Simulation summary

PBEsol on HSE06 bands + spin-orbit coupling gives trigonal zinc silicon nitride (ZnSiN2) (space group P3m1, no. 156) (ε_[11-20] = -0.75%, uniaxial) an electron mobility at 300 K (mean over directions) of 497.1 cm²/(V s), an electron mobility at 300 K (along the stress) of 518.4 cm²/(V s), an electron mobility at 300 K (across the stress, on average) of 486.4 cm²/(V s), a hole mobility at 300 K (mean over directions) of 37.11 cm²/(V s), a hole mobility at 300 K (along the stress) of 67.94 cm²/(V s) and a hole mobility at 300 K (across the stress, on average) of 21.70 cm²/(V s).
PBEsol on HSE06 bands + spin-orbit coupling gives MgZnO2 (space group R3m) (+2.4% biaxial strain in the (10-10) plane) an electron mobility at 300 K (mean over directions) of 237.2 cm²/(V s), an electron mobility at 300 K (in the strained plane, on average) of 244.2 cm²/(V s) and an electron mobility at 300 K (normal to the strained plane) of 223.0 cm²/(V s).
PBEsol on HSE06 bands + spin-orbit coupling gives half-Heusler lithium zinc arsenide an electron mobility at 300 K (mean over directions) of 802.5 cm²/(V s), an electron mobility at 300 K (along the stress) of 802.5 cm²/(V s), an electron mobility at 300 K (across the stress, on average) of 802.5 cm²/(V s), a hole mobility at 300 K (mean over directions) of 204.7 cm²/(V s), a hole mobility at 300 K (along the stress) of 204.7 cm²/(V s) and a hole mobility at 300 K (across the stress, on average) of 204.7 cm²/(V s). Experiment gives it an electron mobility of 4.8 cm²/(V s) and a hole mobility of 30 cm²/(V s) (1e+17 carriers per cm³, 295 K, Hall mobility, Hall effect).
PBEsol on HSE06 bands + spin-orbit coupling gives MgZnSe2 (space group R3m) (-2.4% biaxial strain in the (0001) plane) an electron mobility at 300 K (mean over directions) of 511.3 cm²/(V s), an electron mobility at 300 K (in the strained plane, on average) of 518.0 cm²/(V s), an electron mobility at 300 K (normal to the strained plane) of 497.8 cm²/(V s), a hole mobility at 300 K (mean over directions) of 57.46 cm²/(V s), a hole mobility at 300 K (in the strained plane, on average) of 77.97 cm²/(V s) and a hole mobility at 300 K (normal to the strained plane) of 16.44 cm²/(V s).